When Rb4PbO4 [P-1] is calculated with r2SCAN + spin-orbit coupling, the SOC-corrected r2SCAN band gap is 2.16 eV.
When Ag2ZnSnS4 [I-4] is calculated with DD-r2SCANH, the computed E_gap is 1.9 eV.
We ran HSE on Sr3TaAs4 [Pnma] and found that its computed E_gap is 0.0 eV.
We ran r²SCAN on V6W5Al [Cmmm] and found that its average net Bader charge per V atom is 0.70 e, its average net Bader charge per W atom is -0.91 e and its average net Bader charge per Al atom is 0.36 e.
When V2CoAl [I4/mmm] is calculated with r²SCAN, the density of states within about 0.4 eV of the Fermi energy is 0.732 states/eV per atom, the degree of spin polarisation around E_F is 1.05 % and the largest local magnetic moment (spin contribution) is 0.828 Bohr magnetons.
We ran GGA-PBEsol on Mo3N [P6322] and found that its phonon-limited in-plane resistivity ρ_ab at 300 K is 49.87 uOhm cm, its phonon-limited electrical resistivity ρ_c at 300 K is 44.82 uOhm cm, its e-ph coupling constant is 0.775 and its mean free path of electrons at 300 K is 2.382 nm.
We ran r2SCAN+U on ZnNiP4O12 [C2/c] and found that its m*_DOS (electrons) is 28 mₑ, its effective conduction band density of states (300 K) is 3.7e+21 per cm³, its energy separation to the next conduction band of the same spin is 0.13 eV, its m_h is 5.2 mₑ, its hole DOS mass m_dh is 8.8 mₑ and its effective density of states for holes at T = 300 K is 6.5e+20 per cm³.
When MgCu4In [F-43m] is calculated with r²SCAN, the plasma frequency is 6.92 eV, the root-mean-square Fermi velocity is 7.74 ×10⁵ m/s and the figure of merit ρ_0λ is 8.56 ×10⁻¹⁶ Ω m².
Experimentally, La2O3 (Ia-3) has a volume of 18.62 Å³/atom (diffraction). We ran r²SCAN on La2O3 [R-3m] and found that its cell volume per atom is 19 Å3/atom.
We ran r²SCAN on monoclinic ZrO2 [P21/c] and found that its electron band mass is 1.80 mₑ.
When NaBeAlTe3 [Cc] is calculated with HSE, the computed minimum direct energy gap is 3.25 eV and the computed fundamental gap including spin–orbit effects is 2.86 eV.
We ran r²SCAN on ordered K1.5Na0.5RuO4 [C2/c] and found that its Pugh's ratio B/G is 1.72, its longitudinal elastic wave velocity (v_l) is 3.97 km s⁻¹, its shear sound velocity is 2.27 km s⁻¹, its v_m is 2.52 km s⁻¹, its Debye temperature (Θ_D) is 295 K and its glass limit of κ_lat is 0.73 W/m·K.
When InGeNbO6 [P42nm] is calculated with r²SCAN, the modulus of rigidity (G) is 100 GPa, the Young's modulus (Y) is 260 GPa, the Poisson's ratio is 0.30, the ρ is 6.18 g cm⁻³, the B is 216 GPa and the A^U is 1.3.
When C12H18O7 [P-1] is calculated with r2SCAN+rVV10, the m*_DOS (electrons) is 6.0 mₑ, the effective conduction band density of states (300 K) is 3.7e+20 per cm³, the energy separation between the two lowest conduction bands is 0.24 eV, the m_h is 14 mₑ, the hole DOS mass m_dh is 8.3 mₑ and the effective density of states for holes at T = 300 K is 6e+20 per cm³.
We ran r2SCAN+rVV10, against HSE06's band edges on Sn replacing As in Ba3TaAs3O [Pnma] and found that its acceptor transition level relative to the valence band maximum is 0.86 eV, its ionization energy of the deepest defect level, measured from the nearer band edge is 0.78 eV, its defect-related photoluminescence (PL) peak energy is 0.58 eV and its classical carrier capture barrier ΔE_b is 0.43 eV.
When FrAgAu2S2 [C2/m] is calculated with r2SCAN+rVV10 shifted to the HSE06 gap, the refractive index at 589 nm at 11° to the c axis is 2.35, the refractive index at 589 nm in a direction 15° from the a axis is 2.56 and the RI at 589 nm (along b) is 2.68.
When Ba3La4O9 [R3] is calculated with r²SCAN, the total (electronic + ionic) dielectric constant is 29.
When BaRh2Ga2 [Fddd] is calculated with r²SCAN, the real part of the dielectric function at 633 nm is -0.33 and the imaginary permittivity ε″ at 633 nm is 20.
We ran r2SCAN+rVV10 on CsFe2S3 [Cmcm] (remark: without LO-TO splitting) and found that its maximum zone-center phonon frequency (no LO-TO splitting) is 410 cm^-1.
When holes in Zn8Se7S [F-43m] is calculated with PBEsol on HSE06 bands + spin-orbit coupling, the carrier drift mobility (300 K) is 75 cm² V⁻¹ s⁻¹, the weighted mobility (T = 300 K) is 78 cm² V⁻¹ s⁻¹, the D(300 K) is 1.9 cm²/s, the τ_m(300 K) is 29 fs, the relative contribution of the acoustic branches to electrical resistivity (nearest 5%) is 5 and the conductivity effective mass m*_c at T = 300 K is 0.68 mₑ.
When Rb2CoNp3O12 [R-3m] is calculated with r²SCAN, the m*_DOS (electrons) is 28 mₑ, the effective conduction band density of states (300 K) is 3.6e+21 per cm³, the energy separation to the next conduction band of the same spin is 0.48 eV, the spin splitting between the conduction band edges is 0.03 eV, the m_h is 40 mₑ and the hole DOS mass m_dh is 20 mₑ.
When ordered YNi2As1.5P0.5 [P-4m2] is calculated with r²SCAN, the perceptual lightness L* is 76, the CIELAB a* is -2, the CIE 1976 b* coordinate is 1 and the CIELAB chroma C* is 2.
We ran r2SCAN+rVV10 on CaMg2I6 [C2/m] and found that its mean atoms-in-molecules (AIM) basin volume for Ca is 14.1 Å^3, its mean atoms-in-molecules (AIM) basin volume for Mg is 6.6 Å^3 and its mean atoms-in-molecules (AIM) basin volume for I is 49.8 Å^3.
When HfCu5Au4 [C2/m] is calculated with SevenNet-0 (machine-learned potential) (remark: without LO-TO splitting), the maximum zone-center phonon frequency (no LO-TO splitting) is 188 cm^-1.
When Cu3Si [I4/mmm] is calculated with r²SCAN, the average net Bader charge per Cu atom is -0.01 e and the average net Bader charge per Si atom is 0.03 e.
When electrons in C10H6CaN4O4 [I41/amd] is calculated with r2SCAN + spin-orbit coupling, the Seebeck coefficient at 600 K and a carrier concentration of 1e+18 cm⁻³ is -755 uV/K, the Seebeck coefficient at 600 K and a carrier concentration of 1e+19 cm⁻³ is -557 uV/K, the Seebeck coefficient at 600 K and a carrier concentration of 1e+20 cm⁻³ is -358 uV/K and the Seebeck coefficient at 600 K and a carrier concentration of 1e+21 cm⁻³ is -158 uV/K.
We ran r²SCAN on W6PtRh [P4/mmm] (+2% uniaxial strain parallel to [001]) and found that its mean strain normal to the load axis is -0.786 %.
When Li2OsCl6 [R-3] is calculated with rVV10, the bulk modulus B is 22 GPa.
We ran r²SCAN on NiAuSn [F-43m] and found that its minimum Ni–Au interatomic distance is 2.60 Å and its minimum Ni–Sn interatomic distance is 2.60 Å.
We ran rVV10 on SbS [P-3m1] and found that its wavenumber of the lowest-lying optical phonon at the Brillouin zone centre (negative if imaginary) is 17.24 cm^-1.
We ran HSE on CuIn2AsTe2 [I-4m2] and found that its minimum direct CB1–CB2 splitting near the CBM (HSE06, up to 5 eV) is 1.36 eV.
We ran r²SCAN on Ba5Zr2N6 [P-1] and found that its modulus of rigidity (G) is 26.7 GPa, its Young's modulus (Y) is 69.7 GPa, its Poisson's ratio is 0.31, its ρ is 5.58 g cm⁻³, its B is 59.4 GPa and its A^U is 0.55.